Simulation summary

| compound | symmetry | system | observed | theory | remark | result |
|---|---|---|---|---|---|---|
| Ti2Si | P63/mmc | - | - | r2SCAN meta-GGA | - | ρ 4.58 g/cm³; decomposition energy ΔEd (compound minus competing phases) 57 meV atom⁻¹; cohesive energy per atom 5.34 eV per atom; electronic density of states at the Fermi level N(EF) 0.11 per eV per atom |
| Al3CrO6 | Pc | at 300 K | - | r2SCAN+U | - | lattice thermal conductivity κL of an individual 100 nm crystallite along the a axis 14 W/mK; intragranular κ_lat along the b axis (grain size 100 nm) 14 W/mK; lattice thermal conductivity κL of an individual 100 nm crystallite along the c axis 14 W/mK |
| hexagonal Zr₄C₂SbP | #187 | - | - | r2SCAN meta-GGA | - | average volume of zirconium atoms by Bader partitioning 13.2 Å3; average volume of carbon atoms by Bader partitioning 15.5 Å3; average volume of antimony atoms by Bader partitioning 29.0 Å3; average volume of phosphorus atoms by Bader partitioning 22.2 Å3 |
| GdTaO₄ (001) covered by MoP (0001) | - | - | - | r2SCAN+rVV10 | this method failed a lab check: work of separation | ideal work of separation (W_sep) 2.08 J/m2 |
| Ca2LaLuCu2Se6 | Pm | - | - | DFT (PBEsol) | - | atomic volume 23.8 Å^3/atom |
| YNiC2 | Amm2 | - | - | r2SCAN meta-GGA | - | width of the hyperbolic energy window 0.68 eV; chroma √(a*² + b*²) 8; CIE 1976 lightness (L*) 68; a* (redness/greenness) 4; b* color value (+ yellow, − blue) 7.1; minimum ħω_p over polarizations 1.89 eV |
| orthorhombic NiPdAuIn | #47 | - | - | r2SCAN meta-GGA | - | R at λ = 450 nm 58 %; R at λ = 550 nm 62 %; R at λ = 633 nm 62 %; R at λ = 650 nm 62 % |
| Gd₂O₃ (110) on LiB₃O₅ (100) | - | - | - | r2SCAN+rVV10 with HSE06 band edges | 4f levels left out | band offset VBM(Gd₂O₃) − VBM(LiB₃O₅) 1.57 eV; band offset CBM(Gd₂O₃) − CBM(LiB₃O₅) -1.46 eV |
| orthorhombic ScRuAuZn | #47 | - | - | r2SCAN meta-GGA | - | real part of the dielectric function at 633 nm -3.4; imaginary part of the dielectric constant at a wavelength of 633 nm 25 |
| rhombohedral ordered PbSi₁.₅Ge₀.₅C₂ | #160 | at 6 GPa | - | DFT (PBEsol) | - | lowest ω_opt(Γ) (< 0 if imaginary) 43.07 cm^-1 |
| CsBiCo2Br8 | R-3 | - | - | HSE06 hybrid DFT | - | max abs(m) in Co atomic spheres 2.58 μB |
| orthorhombic Y₇Ir₂Te₂ | #44 | +0.5% biaxial strain in the (010) plane | - | r2SCAN meta-GGA | - | maximum distance from Ir to its first-shell neighbors 3.107 Å; εzz (z normal to the (010) plane) -0.434 % |
| cubic ordered Mg₀.₇₅Zn₀.₂₅S | #215 | - | - | the study of doping limits (r2SCAN, against HSE06's band edges) | - | E_pin(p-type) − E_VBM 0.40 eV; n-type doping limit (E_CBM − EF) 0.00 eV |
| rhombohedral ordered In₀.₂₅Ga₀.₇₅P₀.₇₅As₀.₂₅ | #160 | Sb_As defect, 1 in 4 | - | r2SCAN meta-GGA | - | cell length a 3.981 Å; unit-cell edge length c 39.41 Å; average bond length at the dopant site (4 nearest neighbors) 2.640 Å; ΔV_atom/V_atom 1.594 % |
| orthorhombic Fe₃Cu | #63 | - | - | HSE06 hybrid DFT | doubtful: it includes the strain energy of another functional's geometry | total-energy difference E − E(ordered P63/mmc) -147.7 meV atom⁻¹ |
| monoclinic Zr₃TaC₂ | #6 | - | - | HSEsol+SOC | doubtful: it includes the strain energy of another functional's geometry | total-energy difference E − E(ordered P-3m1) 1.635 meV atom⁻¹ |
| orthorhombic BaZn₂O₃ | #71 | N_O defect, site 4j at 0.5 0 0.21, in the growth that favours it most | - | r2SCAN with HSE06 band edges | further charges may be stable | formation energy (EF = Eg/2) 2.21 eV |
| SnO (001) covered by Cu₃TaSe₄ (100) | - | - | - | r2SCAN+rVV10 | - | minimum interfacial distance 2.58 Å |
| monoclinic Cs₃Er₂PuS₆ | #12 | - | - | r2SCAN+rVV10 | 4f levels left out | E_hull 4 meV atom⁻¹; ρ 5.64 g/cm³; total magnetic moment without the 4f contribution 5 μB per formula unit |
| monoclinic SrLaY₂S₄ | #10 | - | - | r2SCAN meta-GGA | - | volume-normalised absorption cross-section of a small spherical particle in water over 400–700 nm 45 μm²/μm³; volume-normalised absorption cross-section of a small spherical particle in water over 700–1350 nm 13 μm²/μm³ |
| RbSbS2 | C2/c | - | RbSbS2 (P1): volume = 29.52 Å³/atom (diffraction) | r2SCAN+rVV10 | - | atomic volume 31.6 Å^3/atom |
| triclinic Ca₂(Se₂O₅)(SeO₃) | #2 | Li_Ca defect, site 2i at 0.21 0.34 0.04 | - | r2SCAN with HSE06 band edges | - | N_unpaired (q = +1) 0.00; N_unpaired (q = 0) 1; N_unpaired (q = -1) 0.00 |
| cubic Co₄CuSe₈ | #216 | +2.4% uniaxial strain along [001] | - | PBEsol+DMFT | - | maximum long-time d-shell magnetic moment in the paramagnetic phase 0.111 μB; largest unscreened (instantaneous) d-shell local moment 1.360 μB; effective mass enhancement 1.161 |
| tetragonal CaCuAlSi₂ | #119 | - | - | r2SCAN meta-GGA | - | average volume of calcium atoms by Bader partitioning 13.4 Å3; average volume of copper atoms by Bader partitioning 15.8 Å3; average volume of aluminum atoms by Bader partitioning 7.5 Å3; average volume of silicon atoms by Bader partitioning 24.9 Å3 |
| rhombohedral As₂Se₂S | #160 | - | - | r2SCAN+rVV10 | - | sulfur 3p band centre (filled states only, valence band top at zero) -3.17 eV |
| tetragonal YMg₈Ni₄ | #139 | - | - | r2SCAN meta-GGA | - | position of the reflectivity dip 600 nm; reflectance at the local minimum of the reflection spectrum 54 % |
| tetragonal La₃AuZn₂ | #123 | - | - | r2SCAN meta-GGA | - | average volume of lanthanum atoms by Bader partitioning 24.7 Å3; average volume of gold atoms by Bader partitioning 31.5 Å3; average volume of zinc atoms by Bader partitioning 26.9 Å3 |
| rhombohedral K₃Tl₃SrI₈ | #166 | - | - | r2SCAN+rVV10 | - | K-site Vzz 0.31 ×10²¹ V/m²; potassium electric field gradient (EFG) asymmetry parameter 0.56; magnitude of the K quadrupole coupling constant 0.448 MHz; maximum potassium nuclear quadrupole resonance (NQR) frequency 0.235 MHz; Tl-site Vzz 1.82 ×10²¹ V/m²; thallium electric field gradient (EFG) asymmetry parameter 0.93 |
| Fm-3m CaF2(110) on P-4m2 Ga2AsP(100) [zincblende (110)] | - | - | - | r2SCAN+rVV10 with HSE06 band edges | - | band offset VBM(CaF₂) − VBM(Ga₂AsP) -5.49 eV; band offset CBM(CaF₂) − CBM(Ga₂AsP) 2.24 eV |
| orthorhombic NiGaAlO₄ | #74 | temperature: 300 | - | Boltzmann equation in PET-OMat, on a structure that the potential relaxed and DFT didn't | - | off-diagonal share of the lattice thermal conductivity at 300 K in an MLIP-based BTE calculation 1.33 %; proportion of heat-carrying phonon scattering due to 4-phonon interactions at 300 K (Peierls-Boltzmann equation, machine-learning force field) 2.2 %; Λ at κ_cum/κL = 0.5 (MLP-based phonon BTE, 300 K) 149.1 nm; κL along a at 300 K (MLIP, BTE) 33.58 W/mK; MLIP-based phonon thermal conductivity in the b direction at 300 K from Boltzmann transport theory 31.07 W/mK; κL along c at 300 K (MLIP-BTE) 34.70 W/mK |
| monoclinic HfSe₃ | #11 | P_Se defect, site 2e at 0.61 0.25 0.83 | - | HSE06 hybrid DFT | - | charge-state transition level (0/-) referenced to the VBM 0.47 eV; charge-state transition level (0/-) under the CBM 0.47 eV |
| tetragonal Ca₂Pt₇AlSi₃ | #119 | - | - | r2SCAN meta-GGA | - | spectral width of the hyperbolic regime 0.00 eV; interband ε2 averaged over 800–2500 nm 32 |